[mTASK] GdN (Fm-3m), on the r2SCAN structure: calculated band gap = 0.0 eV; vs expt.: GdN (Fm-3m): band gap = 0.95 eV (film, 95 nm, optical absorption)
[DFT-r2SCAN] YNi4P3 (P4/mmm): calculated band gap = 0.0 eV
[DFT-HSE06] SrOsFeO6 (P-31m) (remark: not the ground state): calculated band gap = 0.0 eV
[DFT (LDA)] V2NbCN2 (Imm2): calculated band gap = 0.0 eV
[DFT-HSE06] Al5PAs2Sb2 (Imm2): calculated band gap = 1.6 eV
[DFT-HSE06] ordered MnP0.25As0.75 (Pm), under uniaxial strain of +2.4% in the [001] direction: calculated band gap = 0.0 eV
[DFT-HSE06] EuYAgTe3 (Cmcm): calculated band gap = 1.2 eV
[DFT-PBEsol] HgAg4 (Immm): calculated band gap = 0.0 eV
[DFT-r2SCAN] Pr2BiO2 (I4/mmm) (remark: 4f levels left out): calculated band gap = 0.0 eV
[DFT-r2SCAN] La3Cr2N6 (I4/mmm), (101) slab, d_slab = 7.5 Å: calculated band gap = 0.0 eV
[DFT-HSE06] NaTlCaO3 (P21/m): calculated band gap = 2.2 eV
[DFT-HSE06] GdTi0.125Ga0.875O3 (Pnma), random alloy: calculated band gap = 2.5 eV
[G0W0@r2SCAN, plus r2SCAN's shift by spin-orbit coupling] BiTeCl (bismuth telluride chloride) (P6_3mc), geometry optimized at the r²SCAN+rVV10 level: calculated band gap = 1.2 eV; vs expt.: band gap = 0.7 eV (polar hexagonal layered, optical spectroscopy)
[DFT-r2SCAN] ordered ZnSe0.25Te0.75 (P4/mmm): calculated band gap = 0.0 eV
[DFT-HSE06] Bi2SbS (R-3m): calculated band gap = 0.0 eV
[DFT-HSE06] MoSi (Cmcm): calculated band gap = 0.0 eV
[DFT-HSE06] stibioclaudetite (SbAsO3): calculated band gap = 4.5 eV
[DFT-PBEsol] Y3Te2S2 (C2/m): calculated band gap = 0.0 eV
[r2SCAN+rVV10] ordered Mg0.75Zn0.25Te (I-42m): calculated band gap = 2.7 eV
[DFT-r2SCAN] Ag4Al (Immm), at p = 15 GPa: calculated band gap = 0.0 eV
[DFT-HSE06] Rb2TbGaSi4O12 (C2/c) (remark: 4f levels left out): calculated band gap = 5.9 eV
[G0W0@HSE06] BiPS4 (bismuth thiophosphate) (Ibca), geometry optimized at the r²SCAN+rVV10 level: calculated band gap = 2.7 eV
[DFT-HSE06] CsCdVBr6 (C2): calculated band gap = 2.8 eV
[r2SCAN+rVV10] TiNb5Mo4Co2 (I4mm): calculated band gap = 0.0 eV